| Formula | Symmetry | Case | Theory | Computed band gap [eV] | lab value |
|---|---|---|---|---|---|
| ZnSe | Fm-3m | - | LDA | 0.00 | ZnSe (zincblende, F-43m): band gap = 2.82 eV (0 K) |
| Ru2Si | Pnma | - | HSE | 0.00 | - |
| Ca3Rh2Si4 | C2/m | - | r²SCAN | 0.00 | - |
| MgGaCrO4 | P4_122 | - | HSE | 4.78 | - |
| Ta2Se | P4/nmm | (001)-plane biaxial strain: -3%, cell clamped out of plane | vdW-DF | 0.00 | unstrained Ta2Se (P4/nmm): band gap = 0 eV (a metal, no gap) |
| KSO3Cl | Pnma | - | r²SCAN | 4.85 | - |
| MgAl4SiP6 | C222 | - | HSE | 2.19 | - |
| MgCu2SiSe4 | Pmn21 | +1% uniaxial strain along [010] | MN12-SX | 2.22 | - |
| CH7P7O4 | Pc | - | HISS | 2.15 | - |
| BP | P4_2/mnm | - | HSE | 1.07 | BP (zinc blende, F-43m): band gap = 2.0 eV |
| Na2SrNpF8 | I-4m2 | - | HSE | 4.13 | - |
| SrSiO3 | Pm-3m | - | WC | 2.86 | - |
| NbV8W3 | P3m1 | - | r²SCAN | 0.00 | - |
| Mg2Pt3In2 | R-3m | - | r²SCAN | 0.00 | - |
| BaCoZnAl | R3m | +1.5% biaxial strain parallel to (11-20) | GGA-PBEsol | 0.00 | - |
| V3Al | P4/mmm | -2.4% biaxial strain parallel to (100) | LDA | 0.00 | unstrained V3Al (A15, Pm-3n): band gap = 0 eV (a metal, no gap) |
| SrBaZnN2 | I4mm | - | GGA-PBEsol | 0.63 | - |
| LaMg2Au4Al | R-3m | - | r²SCAN | 0.00 | - |
| Ag2HfCl6 | R-3 | - | RS-DDH | 5.12 | - |
| cubic SiAs2 | - | - | HSE | 0.00 | - |
| SrTe | P6_3/mmc | under an applied pressure of 6 GPa | DD-r2SCANH | 2.81 | SrTe (Fm-3m) at ambient pressure: smallest direct gap = 3.6 eV (optical spectroscopy) |
| Ti12Al3Sb | Pmmm | - | r²SCAN | 0.00 | - |
| Cs2MnSe2 | Ibam | - | HSE | 3.20 | - |
| Co4As4SeS3 | R3 | - | mBJ | 1.21 | - |